DFT results

| Crystal | Symmetry | System | experiment | Functional | Volume per atom [A^3/atom] |
|---|---|---|---|---|---|
| MoCrLa₂O₆ | I4/m | - | - | GGA-PBE | 12.5 |
| zinc-blende ZnSe | F4̄3m | pressurized to 0.5 GPa | ZnSe (F-43m) at ambient pressure: volume 22.55 Å³/atom (diffraction) | GGA-PBEsol | 22.2 |